First-principles data

Task: estimate the r2SCAN+rVV10 shifted to the HSE06 gap result for GeSi2H (P-3m1).
Answer: n∞ 2.99, electronic part of the relative permittivity (εel) 8.92, RI at 589 nm 3.30, static electronic birefringence 0.340, birefringence at 589 nm 0.462 and energy at which direct absorption first reaches 1 per micrometre 1.46 eV

Q: What does r2SCAN shifted to the HSE06 gap with spin–orbit coupling give for Bi12SiO20 (I23)?
A: The n∞ is 2.37, the electronic part of the relative permittivity (εel) is 5.60, the RI at 589 nm is 2.48, the Abbe number is 15, the energy at which direct absorption first reaches 1 per micrometre is 3.47 eV and the calculated blueshift of the absorption onset from the bandgap is 0.22 eV.
Experimentally, it has a refractive index of 2.54 and an electronic permittivity of 5.7 (long-wavelength limit of the refractive index squared).

Task: estimate the r2SCAN shifted to the HSE06 gap result for GeF3 (P4_2/mcm).
Answer: n∞ 1.67, electronic part of the relative permittivity (εel) 2.78, RI at 589 nm 1.69, static electronic birefringence 0.009, birefringence at 589 nm 0.008 and Abbe number 38

Task: estimate the r2SCAN shifted to the HSE06 gap result for Cs2KLuF6 (I4/m).
Answer: n∞ 1.46, electronic part of the relative permittivity (εel) 2.14, RI at 589 nm 1.47, static electronic birefringence 0.000, birefringence at 589 nm 0.000 and Abbe number 100